Q: What does an estimate of Ce³⁺'s light (PBEsol ΔSCF and a learned potential's force constants) give for orthorhombic BaCaSiO$_4$ (Pnma)?
A: The estimated Stokes shift of Ce³⁺ is 0.31 eV and the estimated width of each of Ce³⁺'s two emission bands at 300 K is 235 meV.

Q: What does an estimate of Ce³⁺'s light (r2SCAN+U ΔSCF and a learned potential's force constants) give for tetragonal Sr$_2$PoO (P4/nmm)?
A: The estimated Stokes shift of Ce³⁺ is 0.20 eV and the estimated width of each of Ce³⁺'s two emission bands at 300 K is 179 meV.